the Fe-Ru-Al compound FeRu₃Al₁₂ (space group Amm2, #38) (-2.25% biaxial strain in the (001) plane) was studied in DFT-r2SCAN, where its average volume per atom equals 16.2 A^3/atom.

zirconium nickel arsenide (Zr₃Ni₄As₄) (space group Pm, #6) was studied in DFT-r2SCAN, where its average volume per atom equals 16.1 A^3/atom.

Within DFT-r2SCAN, ScZr2Fe (space group Pnma) is found to have an average volume per atom of 20.1 A^3/atom.

Within DFT-r2SCAN, the Sr-Ir-Sn compound SrIr₃Sn₂ (space group P6/mmm, #191) is found to have an average volume per atom of 20.3 A^3/atom.

Zr4SnC2As (space group P-6m2) was studied in HSE03, where its average volume per atom equals 17.1 A^3/atom.

thallium tin telluride (Tl₂SnTe₅) (space group I4/mcm, #140) was studied in r²SCAN+rVV10, where its average volume per atom equals 33.4 A^3/atom.

CdSiN₂ (space group R3̄m, #166) was studied in AM05, where its average volume per atom equals 15.2 A^3/atom.

TaCu6Al5 (space group Cmmm) (+1.6% biaxial strain in the (001) plane) was studied in DFT-r2SCAN, where its average volume per atom equals 13.4 A^3/atom.

Cs2HgZnF6 (space group Fm-3m) was studied in DFT-r2SCAN, where its average volume per atom equals 16.9 A^3/atom.

the La-Pd-Al compound La₂PdAl₆ (space group P3̄m1, #164) was studied in optB88-vdW, where its average volume per atom equals 21.2 A^3/atom.

Within DFT-r2SCAN, the Ti-Rh-Be compound TiRh₂Be (space group Fm3̄m, #225) is found to have an average volume per atom of 12.7 A^3/atom.

Within r²SCAN+rVV10, francium tin antimonide (FrSnSb) (space group P6₃mc, #186) is found to have an average volume per atom of 41.8 A^3/atom.

In₆AlAs₆Sb (space group R3m, #160) (at 1 GPa) was studied in DFT-r2SCAN, where its average volume per atom equals 28.1 A^3/atom.

manganese cobalt boride (MnCoB) (space group Pnma, #62) was studied in DFT-r2SCAN, where its average volume per atom equals 9.5 A^3/atom.

maricite NaFePO₄ was studied in r²SCAN+U, where its average volume per atom equals 11.4 A^3/atom. As measured, it has a volume of 11.43 Å³/atom (296 K, diffraction).

Within MACE-MPA-0 (machine-learned potential), Co2ZrSiGe (space group Cmme) (2 + 2 superlattice) is found to have an average volume per atom of 14.1 A^3/atom.

molybdenum manganese boride (Mo₃Mn₃B₈) (space group Pmm2, #25) was studied in DFT-r2SCAN, where its average volume per atom equals 8.9 A^3/atom.

Within DFT-PBEsol, CsZnCoH6 (space group P312) is found to have an average volume per atom of 11.8 A^3/atom.

Within r²SCAN+rVV10, BaLa2Te4 (space group Cmcm) is found to have an average volume per atom of 39.3 A^3/atom.

yttrium molybdenum nitride (YMo₄N₅) (space group Pbcm, #57) was studied in DFT-r2SCAN, where its average volume per atom equals 12.1 A^3/atom.

Within r²SCAN+rVV10, a chemically disordered alloy of InₓMo₁₋ₓP (x = 0.938) (space group F4̄3m, #216) is found to have an average volume per atom of 25.2 A^3/atom.

Within DFT-r2SCAN, gold gallium telluride (AuGaTe) (space group P2₁/c, #14) is found to have an average volume per atom of 25.9 A^3/atom.

Cd₂Hg₂S₃Te (space group Pc, #7) was studied in DFT-r2SCAN, where its average volume per atom equals 27.9 A^3/atom.

monoclinic ZnMoO₄ was studied in DFT-r2SCAN, where its average volume per atom equals 10.9 A^3/atom. Experiment gives ZnMoO4 (P-1) a volume of 14.27 Å³/atom (diffraction).